Simulation summary

According to DFT (PBEsol), Ti2MnZnAl4 (P4/mmm) has a formation energy of -0.35 eV/atom. At the DFT (PBEsol) level, In3As2 (P-3m1) shows a formation energy of -0.01 eV/atom. At the r2SCAN meta-GGA level, Sr4SnO6 (R-3c) shows a formation energy of -2.74 eV/atom. At the r2SCAN meta-GGA level, W2Rh4Pt3 (C2/m) shows a formation energy of -0.21 eV/atom. According to WC, CsSn2F5 (I4/mmm) has a formation energy of -2.50 eV/atom. According to RPA@r2SCAN, ZrFePb2O6 (Fm-3m) has a formation energy of -1.95 eV/atom. At the r2SCAN+rVV10 level, defect chalcopyrite HgIn2Te4 shows a formation energy of -0.38 eV/atom. At the revTPSS level, Nb3Au (Pm-3n) (remark: doubtful: it includes the strain energy of another functional's geometry) shows a formation energy of -0.09 eV/atom. At the MACE-MPA-0 (machine-learned potential) level, CoNi3Ag4 (R3m) shows a formation energy of 0.29 eV/atom. According to MS0, Al4N3As (Pmm2) has a formation energy of -1.05 eV/atom. At the r2SCAN+rVV10 level, Ag4PbCd2SnS8 (P-4) shows a formation energy of -0.37 eV/atom. At the r2SCAN meta-GGA level, CaIrGa3Al (Pmma) shows a formation energy of -0.57 eV/atom. At the r2SCAN meta-GGA level, LiPd4P2 (Cmmm) shows a formation energy of -0.58 eV/atom. At the MACE-MPA-0 (machine-learned potential) level, Co6In5Al (Cmmm) shows a formation energy of 0.04 eV/atom. According to vdW-DF3-opt2, Al6P2AsSb3 (P3m1) has a formation energy of -0.32 eV/atom. At the r2SCAN meta-GGA level, Bi2ZnO4 (C2/m) shows a formation energy of -1.32 eV/atom. At the r2SCAN meta-GGA level, Cu2TiAl (Fm-3m) shows a formation energy of -0.34 eV/atom. At the PET-OMat-S+D3(BJ) (machine-learned potential) level, Hf4ZrS10 (C2/m) shows a formation energy of -1.70 eV/atom. At the r2SCAN meta-GGA level, Sc2TiPt3 (Immm) shows a formation energy of -1.23 eV/atom. At the r2SCAN+rVV10 level, FrPt2Se3 (R-3m) shows a formation energy of -0.74 eV/atom. At the HSEsol level, B19 TiPt (Pmma) shows a formation energy of -1.05 eV/atom. At the HSE06 hybrid DFT level, In3GaP4 (P-4m2) shows a formation energy of -0.36 eV/atom. According to r2SCAN meta-GGA, Sr2AcRuO6 (P21/c) has a formation energy of -2.58 eV/atom. According to DFT (PBEsol), GeMg3O4 (R-3m) has a formation energy of -2.22 eV/atom. According to r2SCAN meta-GGA, Ta2WNi9 (I4/mmm) has a formation energy of -0.24 eV/atom. At the r2SCAN+rVV10 level, Cs2AuZnO (P21/m) shows a formation energy of -0.85 eV/atom. At the r2SCAN+SOC level, D022 NbAl3 (remark: doubtful: it includes the strain energy of another functional's geometry) shows a formation energy of -0.49 eV/atom. At the r2SCAN+rVV10 level, Cs2NaAsO3 (P213) shows a formation energy of -1.70 eV/atom. At the r2SCAN meta-GGA level, Ni2MnIn (I4/mmm) shows a formation energy of -0.21 eV/atom. Experimentally, Ni2MnIn (Fm-3m) has a formation enthalpy of -97.99 kJ/mol (298 K, direct reaction calorimetry). At the r2SCAN+rVV10 level, C15H18ClIN2O2Pt (P-1) shows a formation energy of -0.18 eV/atom. At the DFT (PBEsol) level, Y6LuGaO (F-43m) shows a formation energy of -0.73 eV/atom. At the r2SCAN+U level, NiNb2O6 (P1) shows a formation energy of -2.59 eV/atom.